According to DFT-PBEsol, the (20-23) Pt2ZrAl surface in P63/mmc has a surface energy of 2.15 J/m².
At the r2SCAN+rVV10 level, LiSnSbCl6 in P312 shows an energy above hull of 53 meV/atom, a cohesive energy of 3.06 eV/atom, a density of 3.26 g/cm³ and a formation energy with spin-orbit coupling of -1.306 eV/atom.
According to DFT (r2SCAN), Sr2Pt4Si3Sb in P-4m2 has a computed band gap of 0.00 eV.
At the HSE06 + spin-orbit coupling level, BaYAgTeSe2 in Cmcm shows a undoped Seebeck coefficient (a, 900 K) of -47 μV/K, a undoped Seebeck coefficient (b, 900 K) of -641 μV/K and a undoped Seebeck coefficient (c, 900 K) of 413 μV/K.
At the DFT (r2SCAN) level, Mo8O15N in P1 shows a formation energy of -1.98 eV per atom.
At the DFT (r2SCAN) level, Zr2WSi6 in C222 shows a lowest optical phonon at the zone centre (negative if imaginary) of 110.4 cm⁻¹.
At the r2SCAN+rVV10 level, Pnma YScO3(001) on Fd-3m Ge(110) shows a work of separation of 1.55 J/m², a shortest distance across of 1.93 Å and an interface dipole of -1.37 eV.
According to DFT (r2SCAN), Ba4Ag3 in R-3m has a reflectance (450 nm) of 39 %, a reflectance (550 nm) of 29 %, a reflectance (633 nm) of 36 % and a reflectance (650 nm) of 43 %.
When C8H6Cl2O2 (P-1) is measured, the volume is 11.51 Å³/atom (150 K, diffraction). According to r2SCAN+rVV10, C8H6Cl2O2 in P-1 has a volume of 10.9 Å³ per atom.
According to DFT (r2SCAN), a (101) film of MoCr8 (thickness ≈ 8 Å, indexed as {310} in the underlying cubic cell, W substituted for the outermost Cr) has a work function of 4.17 eV.
According to DFT (r2SCAN), Ca2Pt3O8 in C2/m (remark: without LO-TO splitting) has a highest zone-center phonon frequency of 655 cm⁻¹.
At the r2SCAN shifted to the HSE06 gap level, RbLiBeF4 in P63 shows an onset of direct absorption at 1 per μm of 9.63 eV, a computed onset above band gap of 0.44 eV, an onset of direct absorption at 10 per μm of 10.29 eV, a direct absorption at 589 nm of 0.00 per μm and an efficiency of an ideal solar cell 0.5 μm thick by direct absorption of 0.0 %.